Computed values

At the PBEsol level, tetragonal CuAgI2 (P-4m2) shows an average linear thermal expansion coefficient at 300 K of 10.95 10⁻⁶/K, an average Grüneisen parameter at 300 K of 0.981, an isobaric heat capacity at 300 K of 98.68 J/(mol K) and an entropy S at T = 298.15 K of 196.32 J/(mol K).
According to PBEsol, MgCd3Te4 (P-43m) has an average linear thermal expansion coefficient at 300 K of 4.669 10⁻⁶/K, an average Grüneisen parameter at 300 K of 0.478, an isobaric heat capacity at 300 K of 193.44 J/(mol K) and an entropy S at T = 298.15 K of 362.64 J/(mol K).
In the lab, CaS (Fm-3m) shows a linear thermal expansion coefficient of 14.7 10⁻⁶/K (273 to 1123 K), a heat capacity of 47.4 J/(mol K) (300 K) and a standard entropy of 56.5 J/(mol K) (B1, 298 K). According to PBEsol, rock-salt CaS (Fm-3m) has an average linear thermal expansion coefficient at 300 K of 13.45 10⁻⁶/K, an average Grüneisen parameter at 300 K of 1.461, an isobaric heat capacity at 300 K of 46.80 J/(mol K) and an entropy S at T = 298.15 K of 55.70 J/(mol K).
At the PET-OMAD-S (machine-learned potential) level, CsCl-type YMg shows an average linear thermal expansion coefficient at 300 K of 15.68 10⁻⁶/K, an average Grüneisen parameter at 300 K of 1.287, an isobaric heat capacity at 300 K of 48.46 J/(mol K) and an entropy S at T = 298.15 K of 73.70 J/(mol K).
Experiment gives LaP (Fm-3m) a heat capacity of 44.36 J/(mol K) (single crystal, 300 K, relaxation calorimetry). At the PBEsol level, rock-salt LaP shows an average linear thermal expansion coefficient at 300 K of 8.832 10⁻⁶/K, an average Grüneisen parameter at 300 K of 1.406, an isobaric heat capacity at 300 K of 47.78 J/(mol K) and an entropy S at T = 298.15 K of 67.18 J/(mol K).
Experiment gives KCl (Fm-3m) a linear thermal expansion coefficient of 36 10⁻⁶/K (293 to 333 K), a Grüneisen parameter of 1.54 (298 K, from expansion), a heat capacity of 50.8 J/(mol K) (293 K) and a standard entropy of 83 J/(mol K) (298 K). At the PBEsol level, rock-salt KCl (Fm-3m) shows an average linear thermal expansion coefficient at 300 K of 37.86 10⁻⁶/K, an average Grüneisen parameter at 300 K of 1.602, an isobaric heat capacity at 300 K of 51.20 J/(mol K) and an entropy S at T = 298.15 K of 82.94 J/(mol K).
In the lab, Pt (Fm-3m) shows a linear thermal expansion coefficient of 9.1 10⁻⁶/K (298 K, annealed), a Grüneisen parameter of 2.54 (fcc), a heat capacity of 25.4 J/(mol K) (face centered cubic, 298 K) and a standard entropy of 41.8 J/(mol K) (fcc, 298 K). At the PBE level, Pt (Fm-3m) shows an average linear thermal expansion coefficient at 300 K of 9.491 10⁻⁶/K, an average Grüneisen parameter at 300 K of 2.636, an isobaric heat capacity at 300 K of 26.04 J/(mol K) and an entropy S at T = 298.15 K of 42.68 J/(mol K).
As measured, GaAs (F-43m) has a linear thermal expansion coefficient of 5.73 10⁻⁶/K (295 K), a Grüneisen parameter of 0.75 (high-temperature value, thermal expansion), a heat capacity of 50.6 J/(mol K) (zincblende, 300 K) and a standard entropy of 64.2 J/(mol K) (298 K). According to PET-OMAD-S (machine-learned potential), zinc-blende GaAs (F-43m) has an average linear thermal expansion coefficient at 300 K of 6.404 10⁻⁶/K, an average Grüneisen parameter at 300 K of 0.716, an isobaric heat capacity at 300 K of 46.88 J/(mol K) and an entropy S at T = 298.15 K of 67.52 J/(mol K).
According to PBEsol, NaCl-type YSe has an average linear thermal expansion coefficient at 300 K of 12.48 10⁻⁶/K, an average Grüneisen parameter at 300 K of 1.875, an isobaric heat capacity at 300 K of 49.48 J/(mol K) and an entropy S at T = 298.15 K of 75.52 J/(mol K).
At the PET-OMAD-S (machine-learned potential) level, cubic ordered ZnTe0.25S0.75 (P-43m) shows an average linear thermal expansion coefficient at 300 K of 6.298 10⁻⁶/K, an average Grüneisen parameter at 300 K of 0.705, an isobaric heat capacity at 300 K of 46.22 J/(mol K) and an entropy S at T = 298.15 K of 65.38 J/(mol K).
When PbS (Fm-3m) is measured, the linear thermal expansion coefficient is 20.3 10⁻⁶/K (300 K), the heat capacity is 49.5 J/(mol K) (298 K) and the standard entropy is 91.3 J/(mol K) (cubic, 298 K). At the LDA level, galena (PbS) (Fm-3m) (input structure: Pmmn, No. 59) shows an average linear thermal expansion coefficient at 300 K of 15.85 10⁻⁶/K, an isobaric heat capacity at 300 K of 49.52 J/(mol K) and an entropy S at T = 298.15 K of 85.98 J/(mol K).
When AlSb (F-43m) is measured, the linear thermal expansion coefficient is 4 10⁻⁶/K (zincblende, 300 K), the Grüneisen parameter is 0.6 (high-temperature value, thermal expansion), the heat capacity is 11.07 cal/(mol K) (298 K) and the standard entropy is 63 J/(mol K) (zincblende, 298 K). According to PET-OMAD-S (machine-learned potential), AlSb (F-43m) has an average linear thermal expansion coefficient at 300 K of 2.377 10⁻⁶/K, an average Grüneisen parameter at 300 K of 0.274, an isobaric heat capacity at 300 K of 45.50 J/(mol K) and an entropy S at T = 298.15 K of 65.32 J/(mol K).